{"formula": "trigonal Al2Ni2Se5", "sg": "P-3m1, no. 164", "case": "2D form, number of layers: 1", "xc": "rVV10", "remark": "not the ground state; doubtful", "cleavage energy [J/m2]": 0.33}
{"formula": "Sr2SnO4", "sg": "Cmce", "measured": "optical gap 4.6 eV (roughly, at an unstated temperature, by optical absorption)", "xc": "HSE06", "theoretical band gap [eV]": 4.61}
{"formula": "monoclinic Sb2O13Se4", "sg": "Pc, no. 7", "xc": "HSE06", "theoretical band gap [eV]": 3.70}
{"formula": "rhombohedral YbNaS2", "sg": "R-3m, no. 166", "measured": "band gap 2.7 eV (optical absorption)", "xc": "PBE0", "theoretical band gap [eV]": 3.02}